DFT results

With r2SCAN+U, we obtain for Cs2CaPuCl6 [Fm-3m] a theoretical smallest valence-to-conduction band separation at the same k-point of 0.86 eV and a theoretical band gap with SOC of 0.51 eV.

Calculations on Cu2AlBSe4 [I-4] with HSE06 yield a theoretical smallest valence-to-conduction band separation at the same k-point of 2.64 eV and a theoretical band gap with SOC of 2.59 eV.

With HSE06, we obtain for Sr3CoN3 [P63/m] a theoretical smallest valence-to-conduction band separation at the same k-point of 1.14 eV.

With HSE06, we obtain for K2RuSnH6 [Fm-3m] a theoretical smallest valence-to-conduction band separation at the same k-point of 1.20 eV.

With r2SCAN+rVV10, we obtain for C16H17ClN2O3 [P-1] a theoretical smallest valence-to-conduction band separation at the same k-point of 2.26 eV.

With HSE06, we obtain for Ba3NbAs3O [Pnma] a theoretical smallest valence-to-conduction band separation at the same k-point of 1.65 eV.

With HSE06, we obtain for K2MgBr4 [Cmmm] a theoretical smallest valence-to-conduction band separation at the same k-point of 5.15 eV.

With r2SCAN, we obtain for K2AuOH [P21/m] a theoretical smallest valence-to-conduction band separation at the same k-point of 2.96 eV and a theoretical band gap with SOC of 2.46 eV.

Calculations on Ag2MgSnS4 [P-42m] with GW (G0W0 from r2SCAN) yield a theoretical smallest valence-to-conduction band separation at the same k-point of 1.79 eV, a quasi-particle pole strength at the valence band top of 0.75, a Z_CBM of 0.78, a theoretical band gap with SOC of 1.76 eV and a theoretical direct gap Eg,dir with spin-orbit coupling included of 1.76 eV.

With r2SCAN, we obtain for Na3BiSc2Se6 [C2/m] a theoretical smallest valence-to-conduction band separation at the same k-point of 2.53 eV and a theoretical band gap with SOC of 2.17 eV.

Calculations on ordered Cd0.8Zn0.2O [Cmc21] with HSE06 yield a theoretical smallest valence-to-conduction band separation at the same k-point of 1.29 eV, a ρ_calc of 6.47 g cm⁻³ and a decomposition energy (negative if stable) of 18 meV per atom. When Cd0.8Zn0.2O (alloy, Fm-3m) is measured, the optical gap is 2.52 eV (film, Optical gap).

Calculations on wurtzite magnesium selenide with HSE06+D3 yield a theoretical smallest valence-to-conduction band separation at the same k-point of 3.81 eV, a theoretical band gap with SOC of 3.70 eV, a ρ_calc of 3.40 g cm⁻³ and a decomposition energy (negative if stable) of 87 meV per atom. Experiment gives MgSe (rock salt, Fm-3m) a density of 4.2 g/cm³. Experiment gives MgSe (zinc blende, F-43m) a band gap of 4.05 eV (300 K). Experiment gives MgSe (zincblende, F-43m) a band gap of 4.0 eV.

Calculations on C20H36N4O10 [P-1] with r2SCAN+rVV10 yield a theoretical smallest valence-to-conduction band separation at the same k-point of 5.14 eV.

With HSE06, we obtain for C11H12ClO4P [P-1] a theoretical smallest valence-to-conduction band separation at the same k-point of 3.53 eV and a theoretical band gap with SOC of 3.53 eV.

Calculations on YTa3O9 [P21/m] with GW (G0W0 from r2SCAN) yield a theoretical smallest valence-to-conduction band separation at the same k-point of 5.38 eV, a quasi-particle pole strength at the valence band top of 0.75, a Z_CBM of 0.81, a theoretical band gap with SOC of 5.20 eV and a theoretical direct gap Eg,dir with spin-orbit coupling included of 5.33 eV.

With HSE06, we obtain for KCo2ScCl8 [C2/m] a theoretical smallest valence-to-conduction band separation at the same k-point of 4.16 eV.